Calculated properties

Within r2SCAN+D3, Pd2TiIn (space group Fm-3m) is found to have a heat of formation of -0.63 eV atom⁻¹. Na2MgInF7 (space group Pnma) was studied in DFT (r2SCAN), where its m_h* (∥ a) equals 8.4 m0, its m_h* (∥ c) equals 15 m0 and its hole effective mass along [010] equals 34 m0. Within hybrid DFT (HSE06), Zn2MoO4(TeO3) (space group P21) (r²SCAN-relaxed geometry) is found to have a theoretical band gap of 4.81 eV. Zr2TaC2N (space group P3m1) was studied in SevenNet-0 (machine-learned potential), where its minimum optical phonon frequency ω_min at the Γ point (imaginary modes negative) equals 89.73 cm⁻¹. Within DFT (r2SCAN), NiCoVS4 (space group Imma) is found to have a S 3p orbital occupancy per atom of 4.6 and a mean energy of the filled sulfur 3p states measured from the Fermi level of -4.09 eV. WCo5Pt6 (space group Cmmm) was studied in DFT (r2SCAN), where its mean Bader basin volume V_Bader of W equals 12.5 Å^3, its mean Bader basin volume V_Bader of Co equals 10.2 Å^3 and its mean Bader basin volume V_Bader of Pt equals 16.8 Å^3. Within hybrid DFT (HSE06), FrRu(SO4)2 (space group C2/m) is found to have a largest absolute integrated magnetization in any Ru atomic sphere of 0.65 μB. Within DFT (r2SCAN), Fe4RhPd4 (space group I4/mmm) is found to have a L* value of 85, a redness (a*) of 0.00, a b* coordinate in CIELAB colour space of 1 and a metric chroma C*_ab of 1. Within r2SCAN+rVV10 with HSE06 band edges, Pm-3m PrMg(110) on Ama2 Sr2GeSe4(100) (remark: this method failed a lab check: a barrier's change between two metals on one substrate; 4f levels left out) is found to have an E_c − E_F at the interface of 0.68 eV and an E_F − E_v at the interface of 1.95 eV. Measurements on MnSb2O6 (P321) find an ordered moment of 4.6 μB (for Mn, at 2.6 K, by neutron diffraction, on a powder). Within hybrid DFT (HSE06), trirutile manganese antimonate is found to have a largest absolute integrated magnetization in any Mn atomic sphere of 4.20 μB. Within DFT (r2SCAN), a (102)-oriented Ni5B3 surface (space group I4/mcm) (spin polarisation off) is found to have a specific surface energy of 2.18 J/m2. NaLiTeO4 (space group I-4) (uniaxial strain ε = +1.6% along [110]) was studied in B3LYP, where its theoretical smallest valence-to-conduction band gap at the same k-point equals 5.087 eV, its total energy per atom referenced to zero strain equals 0.316 meV/atom and its tension-positive uniaxial stress equals 0.380 GPa.